With DFT-r2SCAN, we obtain for a dilute substitutional boron impurity at the silicon site (BSi) in hexagonal AuSiTh (P-6m2) (remark: with a chemical potential of -1.19 eV for the replaced atom) an E_sol relative to the pure solute element of 0.55 eV.
With DFT-r2SCAN, we obtain for CaFeRh (Imma) an electron occupation of the 3d subshell per iron atom of 6.6, a centroid of the occupied Fe 3d PDOS (E_F = 0) of -2.93 eV, an electron occupation of the 4d subshell per rhodium atom of 8.7 and a centroid of the occupied Rh 4d PDOS (E_F = 0) of -2.23 eV.
Calculations on Ir2Cu2Zn3 (P-1) with DFT-r2SCAN yield an imaginary part of the interband dielectric function at 0.5 eV of 84, an imaginary part of the interband dielectric function at 0.75 eV of 53, an imaginary part of the interband dielectric function at 1 eV of 38, an imaginary part of the interband dielectric function at 1.25 eV of 29, an imaginary part of the interband dielectric function at 1.5 eV of 25 and an imaginary part of the interband dielectric function at 2 eV of 19.
Calculations on trigonal AuCa6Ir (P-31c) with DFT-r2SCAN yield an imaginary part of the interband dielectric function at 0.5 eV of 66, an imaginary part of the interband dielectric function at 0.75 eV of 47, an imaginary part of the interband dielectric function at 1 eV of 31, an imaginary part of the interband dielectric function at 1.25 eV of 21, an imaginary part of the interband dielectric function at 1.5 eV of 15 and an imaginary part of the interband dielectric function at 2 eV of 7.4.
Calculations on Cs2Ba2US6 (C2/m) with r2SCAN+rVV10 yield an electron DOS mass m_de of 29 m0, an electron effective density of states (Nc) at room temperature of 4e+21 cm^-3, an E_CB2 − E_CB1 of 0.32 eV, a hole effective mass of 2.1 m0, a hole DOS mass m_dh of 4.1 m0 and an effective density of states in the valence band at room temperature of 2.1e+20 cm^-3.
With DFT-r2SCAN, we obtain for hexagonal FePb (P6/mmm) a calculated band gap of 0.0 eV.
With SOGGA, we obtain for a neutral rhodium monovacancy (VRh) (14-fold site) in tetragonal MgMn2Rh3 (P4/mmm) (24-atom supercell, elemental reference states) (remark: doubtful: it includes the strain energy of another functional's geometry) an E_form of 2.7 eV.
Calculations on a tetragonal IrRhZr4(211) slab (I422) (Ir termination above Zr) with DFT-r2SCAN yield a work function Φ of 4.0 eV.
With HSE06+D3, we obtain for C15 Co2Hf (Fd-3m) a cell volume per atom of 14 Å3/atom. Experimentally, it has a volume of 13.68 Å³/atom (diffraction).
Calculations on rhombohedral Ir2RhY4 (R-3m) with DFT-r2SCAN yield a stiffness coefficient c11 of 157 GPa, a stiffness coefficient c12 of 75.2 GPa, a stiffness coefficient c13 of 85.0 GPa, a stiffness coefficient c33 of 138 GPa, a stiffness coefficient c44 of 56.9 GPa and a stiffness coefficient c14 of 19.1 GPa.
Calculations on rhombohedral Bi2SSe2 (R-3m) with DD-RSH-CAM yield a calculated band gap of 0.8 eV.
With r2SCAN+rVV10, we obtain for orthorhombic O4Rb5Sm (Pmmn) an electron occupation of the 4p subshell per rubidium atom of 6.0, a barycentre of the filled part of the Rb 4p band referenced to the valence band edge E_v of -10.60 eV, an electron occupation of the 5d subshell per samarium atom of 1.6, a barycentre of the filled part of the Sm 5d band referenced to the valence band edge E_v of -1.10 eV, an electron occupation of the 2p subshell per oxygen atom of 5.2 and a barycentre of the filled part of the O 2p band referenced to the valence band edge E_v of -0.70 eV.
With DFT-r2SCAN, we obtain for Ba2SrTeO6 (C2/m) (at 300 K) a lattice thermal conductivity κ_L of 1.0 W m⁻¹ K⁻¹, a lattice thermal conductivity κ_l in the absence of isotopic disorder of 1.0 W m⁻¹ K⁻¹, a κ_ph with boundary scattering for 100 nm grains of 0.97 W m⁻¹ K⁻¹, a lattice thermal diffusivity α_L of 0.47 mm²/s, an isochoric volumetric heat capacity of 2.12 MJ/(m³ K) and an anharmonic linewidth/frequency (heat-capacity-weighted, %) of 6.3.
Calculations on tetragonal Li2N4NpPu (I-4m2) with DFT-r2SCAN yield an energy above the convex hull of 0.0 meV atom⁻¹, a cohesive energy E_c of 4.98 eV per atom, a ρ of 8.80 g/cm³ and a formation enthalpy with spin-orbit coupling of -1.299 eV per atom.
With DFT-r2SCAN, we obtain for rhombohedral AlAs4Ga3 (R3m) (fixed Ga3AlP4 cell) a mean NN distance of 2.362 angstrom and a mean distance between the arsenic site and the 4 closest atoms of 2.364 angstrom.
With r2SCANh, we obtain for rhombohedral AgLaSeTe (R-3m) a calculated band gap of 2.3 eV.
Calculations on NaEuP2O7 (P21/c) with DFT-r2SCAN yield a shear modulus of 41.1 GPa, an elastic modulus of 105 GPa, a Poisson coefficient of 0.28, a ρ of 4.18 g/cm³, an incompressibility K of 76.8 GPa and a universal elastic anisotropy (A_U) of 0.37.
With r2SCAN+rVV10, we obtain for La4GeTeS2 (P2/m) a real part of the dielectric function at 633 nm of 2.5 and an absorptive part ε_2 of the complex permittivity for 633 nm light of 6.2.
Calculations on monoclinic C12H8CaN2O6 (P21/c) with r2SCAN+rVV10 yield a shear modulus of 9.2 GPa, an elastic modulus of 24.8 GPa, a Poisson coefficient of 0.34, a ρ of 1.86 g/cm³, an incompressibility K of 22.4 GPa and a universal elastic anisotropy (A_U) of 4.5.
Calculations on orthorhombic Cu2O3Zn (Pmmn) with DFT-r2SCAN yield a stiffness coefficient c11 of 331 GPa, a stiffness coefficient c12 of 110 GPa, a stiffness coefficient c13 of 116 GPa, a stiffness coefficient c22 of 149 GPa, a stiffness coefficient c23 of 55.0 GPa and a stiffness coefficient c33 of 105 GPa.
With HISS, we obtain for trigonal CGe5Si2 (P3m1) (+1.5% [11-20] uniaxial strain, lateral dimensions fixed) an electronic density of states near the Fermi level (within about 0.2 eV) of 0.028 states/eV per atom, a total energy per atom referenced to zero strain of 2.402 meV atom⁻¹ and a uniaxial stress σ (positive in tension) of 2.695 GPa.
With r2SCAN+U, we obtain for K6NiSi2O8 (P-1) an average partial charge on potassium by Bader partitioning of 0.84 e, an average partial charge on nickel by Bader partitioning of 0.95 e, an average partial charge on silicon by Bader partitioning of 3.27 e and an average partial charge on oxygen by Bader partitioning of -1.57 e.
With r2SCAN0, we obtain for rhombohedral Cd3HgTe4 (R3m) a calculated direct band gap of 1.786 eV. Measurements on Cd0.75Hg0.25Te (alloy, F-43m) find an optical gap of 1.03 eV (film, electrodeposited, annealed at 300 C, optical absorption).
Calculations on rhombohedral AlF6Ni (R-3) (fixed CrNiF6 cell) with PBEsol+DMFT yield a largest long-lived d-shell local moment in the paramagnetic state of 2.825 Bohr magnetons and an instantaneous d-shell moment (maximum over sites) of 2.852 Bohr magnetons.